The (11-20) surface of apatite-type Ba5P3O12F (terminated by half a plane of Ba4F2, with O beneath, from the bulk band edges) was studied in HSE, where its E_vac − E_CBM equals -0.73 eV.
Within PET-OMat-S (machine-learned potential), trigonal Hg6S5Te [P3m1] is found to have a lowest zone-center optical phonon frequency (negative if imaginary) of 15.63 cm-1.
tetragonal gadolinium vanadium oxide (GdVO4) [I41/amd] was studied in r²SCAN+D4, where its compression modulus equals 137 GPa. Measurements on it find a bulk modulus of 114.6 GPa (powder, ultrasonic measurements).
V_Sc^0 in tetragonal intermetallic ScTi2Al5 [I4/mmm] (Sc-rich) was studied in r²SCAN, where its unrelaxed formation energy E_f equals 3.12 eV.
cubic francium potassium holmium chloride (Fr2KHoCl6) [Fm-3m] was studied in r²SCAN+rVV10 shifted to the HSE06 gap, where its direct absorption onset at α = 10 μm⁻¹ equals 6.85 eV, its linear absorption coefficient (direct transitions, 589 nm) equals 0.00 per μm and its maximum theoretical PV efficiency for a 0.5-micrometer-thick absorber (direct absorption only) equals 0.0 %.
Within r²SCAN, Ca6AuN3 [P21/m] is found to have an Au 5d electron count per atom (filled states) of 9.9, a gold 5d band centre (filled states only, Fermi level at zero) of -4.40 eV, a N 2p electron count per atom (filled states) of 4.9 and a nitrogen 2p band centre (filled states only, Fermi level at zero) of -2.28 eV.
monoclinic zirconium gallium germanide (Zr4GaGe3) [Pm] was studied in r²SCAN, where its lightness (L*) equals 74, its redness (a*) equals 1, its yellowness (b*) equals 1 and its C* value in CIELAB color space equals 2.
Within an optimally tuned hybrid (PBE-based), tetragonal ZnCN2 [I-42d] is found to have a tuned short-range Hartree–Fock exchange fraction of 30.2 % and a second central moment of the Wannier function used in the tuning procedure of 1.20 Å².
Within r²SCAN+rVV10 with HSE06 band edges, a film of tetragonal WSi2(110) on rhombohedral KDyS2(10-14) (remark: this method failed a lab check: a barrier's change between two metals on one substrate; 4f levels left out) is found to have a barrier height ΦBn of 1.05 eV and a barrier height ΦBp of 2.12 eV.
The (111) surface of CsCl-type RhIn [Pm-3m] (ending in half a plane of In over Rh) was studied in r²SCAN, where its isotropic surface stress f (tensile positive) equals 1.6 N/m.
Within HSE, orthorhombic manganese titanium selenide (Mn2TiSe4) [Cmmm] is found to have a calculated direct gap Eg^dir of 0.42 eV.
The (11-20) surface of Ge5Si4C [R3m] (7.6 Å film) was studied in GGA-PBEsol, where its E_vac − E_CBM equals 4.65 eV.